Computed values

triclinic Na<sub>2</sub>LiTi<sub>3</sub>H<sub>3</sub>F<sub>18</sub> in P1 | r2SCAN | volume 13.3 Å^3/atom
Sc<sub>4</sub>C<sub>3</sub>(110) on top of InP(110) | r2SCAN+rVV10 | shortest nearest-neighbour distance across the interface 2.17 Å | dipole potential step across the interface -1.27 eV
monoclinic Nb<sub>2</sub>TaW<sub>6</sub> in C2/m | r2SCAN | volume 16.5 Å^3/atom
trigonal In<sub>4</sub>NPAs<sub>2</sub> in P3m1, (10-10) in-plane biaxial strain of +3% | r2SCAN | volume 25.2 Å^3/atom
monoclinic Sc<sub>2</sub>Ni<sub>2</sub>BiSb in Pm | r2SCAN | energy above the ground-state hull 2 meV atom⁻¹ | cohesive energy E<sub>c</sub> 4.54 eV/atom | crystal density 7.71 g/cm3 | ΔH<sub>f</sub> (incl. SOC) -0.820 eV/atom
1T-PtS2 in P-3m1, +3.38% shear strain between [1-100] and [0001] | HSE06+D3 (remark: without LO-TO splitting) | highest-frequency Γ mode without LO–TO splitting 353 cm⁻¹ [observed: PtS2 (P-3m1): highest zone-centre phonon 343 cm⁻¹ (film, Raman)]
InP, antimony substitutional on indium (Sb<sub>In</sub>), 1/16 substitution | B1WC (remark: doubtful) | theoretical widest band gap in the vicinity of the Fermi level 0.791 eV [observed: undoped InP (F-43m): band gap 1.35 eV (300 K)]
tetragonal Sc<sub>2</sub>PdAl in P4/mmm | r2SCAN | volume-specific absorption cross-section σ<sub>abs</sub>/V of a small sphere in H₂O (400–700 nm) 20 μm²/μm³ | volume-specific absorption cross-section σ<sub>abs</sub>/V of a small sphere in H₂O (700–1350 nm) 5.7 μm²/μm³
orthorhombic Mo<sub>2</sub>Ni<sub>6</sub>P<sub>3</sub> in Pmmn | r2SCAN | interband ε<sub>2</sub> at 0.5 eV 85 | interband ε<sub>2</sub> at 0.75 eV 57 | interband ε<sub>2</sub> at 1 eV 48 | interband ε<sub>2</sub> at 1.25 eV 36 | interband ε<sub>2</sub> at 1.5 eV 29 | interband ε<sub>2</sub> at 2 eV 23
Au(111) in contact with YF<sub>3</sub>(010) (β-YF3 structure) | r2SCAN+rVV10 | interface spacing 2.77 Å
LiMgAsO4 in Pnma | r2SCAN | shortest As–O distance 1.67 Å | shortest Mg–O distance 2.05 Å | shortest Li–O distance 2.10 Å
Sr2Ga2Bi in Cmmm | PBEsol | density of states within about 0.2 eV of the Fermi energy 0.584 states/eV per atom